Calculations on Y3CHSe2 (P63/mmc, no. 194) with r2SCAN yield a calculated density of 5.55 g/cm^3, a ΔE vs. competing phases of 14 meV per atom and an E_coh of 5.41 eV/atom.
Calculations on ordered In0.5Ga0.5P (P3m1, no. 156) with HSE06@PBE yield a calculated lowest direct bandgap of 1.393 eV. Measurements on In0.5Ga0.5P (alloy, F-43m) find a band gap of 1.98 eV.
Calculations on BiZr (Cmcm, no. 63) with PBE yield a calculated density of 9.76 g/cm^3, a ΔE vs. competing phases of -40 meV per atom, an E_coh of 4.75 eV/atom and a total density of states (TDOS) at E_F of 0.67 per eV per atom.
With r²SCAN+rVV10, we obtain for KLaVO4 (P21/m) (remark: the magnetic order is undecided) a max. atomic moment of 0.64 μB, a magnetization of 0.00 T and an energy change from FM to the most stable non-FM ordering of -1 meV per magnetic atom.
With r²SCAN+rVV10, we obtain for CsMn2AsS (Cmmm) a volume per atom of 25 Å^3/atom.
With r2SCAN, we obtain for half-Heusler NiMnAs a net magnetization of 1.3 μB/atom.
Calculations on Au2GdCa (Fm-3m, no. 225) with r2SCAN yield a heat of formation of -0.8 eV/atom.
With PBEsol+DMFT at 600 K, paramagnetic, we obtain for Mn5O8 (C2/m, no. 12) (double counting: following, kelvin: 600) (remark: probably too wide) a calculated energy gap of the paramagnetic state from dynamical mean-field theory of 2.6 eV.
Calculations on Sr3Ti2Tc2O11 (Cmm2) with r²SCAN+U yield a calculated density of 5.56 g/cm^3 and a ΔE vs. competing phases of 34 meV per atom.
Calculations on hexagonal close-packed lutetium (ε_biax = +3% in the (0001) plane, all other strains zero) with PBE yield a lowest q = 0 optical phonon frequency ν_opt (minus sign if imaginary) of 67.77 cm^-1.
Calculations on InPtTm (P-62m, no. 189) with r2SCAN yield a heat of formation of -1.1 eV/atom.
Calculations on LaScTa2O8 (Cm) with PBEsol yield a calculated lowest direct bandgap of 3.676 eV.
Calculations on ordered In0.5Ga0.5N (P-4m2, no. 115) with PBEsol (remark: without LO-TO splitting) yield a highest phonon wavenumber at q = 0 (without LO–TO splitting) of 614 cm^-1.
Calculations on AlSrBO4 (P63, no. 173) with PBE yield a heat of formation of -2.8 eV/atom.
Calculations on BiInSe3 (R3m) with r2SCAN yield a volume per atom of 28 Å^3/atom.
Calculations on Pd2MgLu (Fm-3m, no. 225) with r2SCAN yield a volume per atom of 18 Å^3/atom.
With PBEsol, we obtain for α-cesium chloride an arithmetic mean of the Voigt and Reuss shear moduli of 10.94 GPa, a polycrystalline Young's modulus (Hill) of 27.46 GPa, an elastic stiffness constant C11 of 37.67 GPa, an elastic stiffness constant C12 of 9.16 GPa and an elastic stiffness constant C44 of 9.16 GPa. Experimentally, CsCl (Pm-3m) has a shear modulus of 10 GPa, a Young's modulus of 25 GPa (cubic, 293 K, polycrystal average from single-crystal data), a C11 of 36.4 GPa (single crystal, 293 K, ultrasonic), a C12 of 9.2 GPa (cesium chloride) and a C44 of 8 GPa (CsCl type, 298 K).
With r2SCAN, we obtain for KO3Br (R3m) (+2.4% biaxial strain in the (0001) plane) an elastic strain energy of 2.385 meV per atom and an average of the two in-plane principal stresses (tension taken as positive) of 1.002 GPa.
With r²SCAN+rVV10, we obtain for Li2GeSe2S (Cmc21, no. 36) a heat of formation of -0.9 eV/atom.
Calculations on LiIrZn2 (Fm-3m) with r2SCAN yield a heat of formation of -0.4 eV/atom.
With r2SCAN, we obtain for Hg2AgTlTe4 (I-42m, no. 121) a heat of formation of -0.2 eV/atom.
Calculations on disilicon dinitride oxide (Cmc21, no. 36) with r2SCAN yield a directional harmonic mean hole mass ⟨1/m_h*⟩⁻¹ of 2.373 m0.
With r²SCAN+D3(BJ), we obtain for antifluorite lithium telluride a conduction-band effective mass of 0.35 m0.
Calculations on chalcopyrite magnesium germanium arsenide with r²SCAN+rVV10 yield a heat of formation of -0.3 eV/atom.
With r2SCAN, we obtain for TiAgF5 (C2, no. 5) a volume per atom of 16 Å^3/atom.
With PBEsol, we obtain for Mg7Li (P-6m2, no. 187) (remark: doubtful) a mixing energy relative to Mg and Li in the P63/mmc structure of -15.98 meV per atom.
With r2SCAN, we obtain for BeZrB (Pmma, no. 51) a net magnetization of 0.0 μB/atom.
With r2SCAN, we obtain for Fe2SrBaO6 (R-3m, no. 166) a calculated density of 5.75 g/cm^3, a ΔE vs. competing phases of 17 meV per atom and an E_coh of 5.28 eV/atom.
With PBE, we obtain for HgFeCsAs (P4/nmm, no. 129) a volume per atom of 29 Å^3/atom.
With PBE, we obtain for the (1 0 0) RuThB2 surface (Pnma, no. 62) a surface energy σ of 2.2 J m⁻².
Calculations on hexagonal bromide of Millon's base with r²SCAN+rVV10 (remark: without LO-TO splitting) yield a highest phonon wavenumber at q = 0 (without LO–TO splitting) of 711 cm^-1.
Calculations on NbBiBa2O6 (R-3, no. 148) with evGW0 from PBE yield an evGW0 direct band gap of 3.52 eV. In experiments on NbBiBa2O6 (double perovskite, R-3), the smallest direct gap is 3.24 eV (film, UV-vis transmission and reflection).